DFT results

At the r²SCAN+U level, wolframite-type NiMoO4 in P2/c shows a Neel temperature of 39 K, a mean field temperature of 54 K, a Curie Weiss temperature of -25 K, a magnon bandwidth of 20 meV, a fastest magnon speed of 7.7 km/s and a slowest magnon speed of 1.7 km/s. Experiment gives NiMoO4 (P2/c) a Néel temperature of 60 K. At the r²SCAN level, trigonal RbK2AmV2O8 in P-3m1 shows a mean electron mass of 22.00 m_e. According to r²SCAN, hexagonal La6In2Sb in P-62m has a resistivity times mean free path along worst axis of 81.8 ×10⁻¹⁶ Ω m² and a spin polarisation of current of 84 %. According to r²SCAN+rVV10, Li2RhIr in P-6m2 (remark: the magnetic order is undecided) has a net moment of 0.07 μB/atom. At the r²SCAN level, cubic PtAg3 in Pm-3m shows a bulk modulus of 137 GPa. At the r²SCAN level, hexagonal Zr2Ta3Ir(0001) surface in P63/mmc (outermost layer a half-occupied layer of Ir, subsurface Zr) shows a work function of 3.38 eV. At the r²SCAN+rVV10 level, RbAgBeBr4 in P21/m shows an energy above hull of 20 meV/atom, a cohesive energy of 3.17 eV/atom and a density of 4.42 g/cm³. According to HSEsol, Re2P in Pnma has an isotropic shear modulus of 223 GPa, an isotropic Young's modulus of 554 GPa, an isotropic Poisson's ratio of 0.240, an elastic constant C11 of 755 GPa, an elastic constant C12 of 234 GPa and an elastic constant C13 of 227 GPa. At the r²SCAN+rVV10 level, a neutral Ir antisite on the Cr site in tetragonal Ti2CrIr in P4/mmm (32-atom supercell) shows a spin polarisation near the Fermi level of -60.80 % and a largest spin moment on one atom of 1.504 μB. According to r²SCAN, orthorhombic TbAl4(011) surface in Imma (outermost layer Al, subsurface Tb) has a work function of 3.82 eV. According to r²SCAN, NaCl-type YbP has a log moment slope with log volume of -0.22 and a hydrostatic bulk modulus of 74.2 GPa. In experiments on it, the bulk modulus is 104 GPa (295 K, synchrotron powder X-ray diffraction under pressure). According to r²SCAN, rhombohedral Be2Zn3Se2Te3 in R3m has an energy of formation of -0.59 eV/atom. At the r²SCAN+rVV10 with HSE06 band edges level, an Al dopant on a Zn site in tetragonal MgCd2ZnSe4 in I-4 shows a transition level above valence band (+1/0) of 2.20 eV and a transition level below conduction band (+1/0) of 0.03 eV. At the MS-PBEl level, rock-salt LaAs in Fm-3m shows a volume of 29.7 Å³/atom. Measurements on LaAs (Fm-3m) find a volume of 29.09 Å³/atom (diffraction). According to HSE06, tetragonal LaIn2Al in P4/mmm has a lowest optical phonon at the zone centre (negative if imaginary) of 75.89 cm⁻¹. At the r²SCAN level, rhombohedral Rb8Tl11 in R-3c (remark: metallic, and in good metals electrons carry most of the heat) shows a bulk over shear modulus of 1.55, a longitudinal sound speed of 1.82 km/s, a transverse sound speed of 1.07 km/s, a mean sound speed of 1.19 km/s, a Debye temperature of 100 K and a minimum lattice thermal conductivity of 0.18 W/(m K).